DFT results

Crystal, Symmetry, System, Method, Remark, Result, experiment
Sr₃Sb₅, No. 2, -, r2SCAN+rVV10, -, density of states at the Fermi energy 0.34 per eV per atom, -
LiCaUS₄, No. 74, -, r2SCAN+rVV10 shifted to the HSE06 gap, -, "calculated onset energy in excess of the band gap E_g 0.60 eV; photon energy hν at the 10 per micron onset of direct absorption 3.41 eV; linear absorption coefficient (direct transitions, 589 nm) 0.00 per μm; theoretical maximum power conversion efficiency of a 0.5 μm thick solar cell from direct absorption 4.6 %", -
amorphous Ge32Te47Se21, -, -, r2SCAN+rVV10, a learned potential made the glass, density (d) 5.069 g/cm^3; modulus of elasticity in tension 19.538 GPa; average number of nearest neighbors per atom 2.683; mean bond distance 2.581 Å; energy of formation -0.017 eV per atom, -
LiPrW₂O₈, No. 2, -, HSE, 4f levels left out, calculated band gap E_g 5.02 eV, -
CsInSe₂, No. 119, -, GGA-PBEsol, -, wavenumber of the lowest-lying optical phonon at the Brillouin zone centre (negative if imaginary) 54.66 1/cm, -
La₂Ir₃CuSi₄, No. 115, -, r²SCAN, -, G 46.5 GPa; modulus of elasticity in tension 127 GPa; negative ratio of transverse to axial strain 0.37; theoretical density 9.70 g/cm^3; hydrostatic bulk modulus 157 GPa; universal anisotropy index A^U 1.7, -
Hf2CI2, P-3m1, -, r2SCAN+D4, -, bulk modulus B_0 48 GPa, -
PdAs3, Im-3, -, r²SCAN, -, ΔH_f -0.21 eV per atom, -
PtZnGe, P4/nmm, -, r²SCAN, -, absolute value of the nuclear quadrupole coupling constant of germanium 9.05 MHz; highest Ge NQR frequency 1.51 MHz, -
TaRuCoAl, No. 216, "Ga_Al center, on 1 of 8 sublattice sites", r²SCAN, -, electronic density of states near the Fermi level (within about 0.4 eV) 0.346 states/eV per atom; spin polarization P close to the Fermi level 96.29 %; total magnetic moment per cell 8 Bohr magnetons; largest on-site spin moment 1.168 Bohr magnetons, -
Cs₃BiU₂S₉, No. 164, -, r2SCAN with spin–orbit coupling, -, spin-orbit-induced spin splitting in the valence band 0.00 meV; k-linear spin-splitting coefficient of the valence band 0.00 eV Å; spin splitting Δ_CB 0.00 meV; conduction-band spin-splitting coefficient α 0.00 eV Å, -
W₄S₃Se₅, No. 6, -, PET-MAD-S 1.6+D3(BJ) (machine-learned potential), -, atomic volume 19.7 Å³/atom, -
RbAgPdF5, Imma, -, r²SCAN, -, J_s 0.086 T; Fermi-level spin polarization -99 %, -
Zr3AuAl3Si2, P-62m, -, r²SCAN, -, V_zz(Zr) 1.04 ×10²¹ V/m²; absolute value of the nuclear quadrupole coupling constant of zirconium 4.43 MHz; highest Zr NQR frequency 1.33 MHz; V_zz(Al) -0.88 ×10²¹ V/m²; Al-site field-gradient asymmetry parameter 0.42, -
AgCuAl₂O₄, No. 187, holes in the valence band, r2SCAN with spin–orbit coupling, "The undoped crystal's own electrons and holes change the coefficient by 10 μV/K or more up to 10¹⁸ per cm³ at 900 K, and the second set's often at heavier doping and lower temperature too. Those values hang on the gap, and on giving electrons and holes the same relaxation time. r2SCAN usually makes a gap too narrow. HSE06 gives these bands a gap of 2.34 eV", thermopower at 300 K for a doping level of 1e+18 cm⁻³ 814 μV K⁻¹; thermopower at 300 K for a doping level of 1e+19 cm⁻³ 615 μV K⁻¹; thermopower at 300 K for a doping level of 1e+20 cm⁻³ 416 μV K⁻¹; thermopower at 300 K for a doping level of 1e+21 cm⁻³ 210 μV K⁻¹, -
SrCa3Au, Cm, -, r²SCAN, -, Ca–Au nearest-neighbor distance 2.98 Å; Sr–Au nearest-neighbor distance 3.24 Å, -
Sc₃CrN, No. 221, -, DFT-LDA, not the ground state, magnetization M 0.75 Bohr magnetons per atom, -
beta-Si₃N₄, -, Ti_Si-P_Si complex, HSE, some electrons of P_Si–Ti_Si(-5) may be the host's own; P_Si–Ti_Si(-5) may not be converged; some electrons of P_Si(-3) may be the host's own, binding energy (energy cost of separating the pair) for Fermi energy at the conduction band edge -1.14 eV, -
Ta₃Mo₅, No. 155, -, HSE, doubtful: it includes the strain energy of another functional's geometry, ΔH_f 0.01 eV per atom, -
AgAu₂Zn₆, No. 12, -, r²SCAN, -, total DOS at the Fermi energy calculated with SOC 0.28 per eV per atom, -
HfGe/SiGe(100), -, -, r2SCAN with HSE06 band edges, -, Φ_Bn 0.609 eV; Φ_Bp 0.425 eV, -
Y₂GeAt₂, No. 166, -, r2SCAN+rVV10, -, convex hull distance ΔE_hull 0.0 meV/atom; theoretical density 6.58 g/cm^3; energy of formation including the spin-orbit interaction -1.204 eV per atom; total DOS at the Fermi energy calculated with SOC 0.03 per eV per atom, -
Cd₅(BO₃)₃Cl, No. 8, -, r²SCAN, -, frequency of the strongest IR mode 1210 1/cm; highest infrared intensity among the vibrational modes 3769 km/mol; sum of IR intensities 12293 km/mol; highest longitudinal-optic (LO) polar mode frequency 1338 1/cm, -
PbSeO4, P21/c, -, r²SCAN, -, calculated band gap E_g 4.07 eV, "band gap = 4.3 eV (powder, diffuse reflectance)"
Mn₃O₂F₆, No. 7, -, HSE, -, highest Mn on-site moment magnitude within atom-centered spheres 3.39 Bohr magnetons, -
LaY₂Mg₃Pt₃, No. 38, -, r²SCAN, -, elastic tensor component C44 25.1 GPa; elastic tensor component C55 39.2 GPa; elastic tensor component C66 30.9 GPa, -
C₁₂H₁₂Br₂N₈, No. 15, -, r2SCAN+rVV10, -, C 2p electron count per atom (filled states) 2.8; band center ε_2p − E_VBM of occupied C states -5.16 eV; H 1s electron count per atom (filled states) 0.7; band center ε_1s − E_VBM of occupied H states -5.76 eV; N 2p electron count per atom (filled states) 3.2; band center ε_2p − E_VBM of occupied N states -4.63 eV, -
K2PdTe, Cmcm, -, HSE, -, atomic volume 32.0 Å³/atom, -
Hf₃Pt₃Zn₂, No. 193, -, r²SCAN, -, wavelength of the dip in reflectivity 390 nm; dip reflectivity R_dip 42 %, -
Ba₃PbTa₂O₉, No. 164, -, r²SCAN, -, Ba 5p electron count per atom (filled states) 5.9; band center ε_5p − E_VBM of occupied Ba states -12.12 eV; Pb 6s electron count per atom (filled states) 1.8; band center ε_6s − E_VBM of occupied Pb states -5.60 eV; Pb 6p electron count per atom (filled states) 0.9; band center ε_6p − E_VBM of occupied Pb states -4.27 eV, -
Pd₃Ge₂, No. 63, (110) surface plane, r2SCAN+rVV10, -, surface energy σ 1.36 J m-2, -
V₅Al₃, No. 12, "Nb_V center (next to 4 Al and 8 V), on 1 of 20 sublattice sites", GGA-PBEsol, -, substitutional energy 0.11 eV, -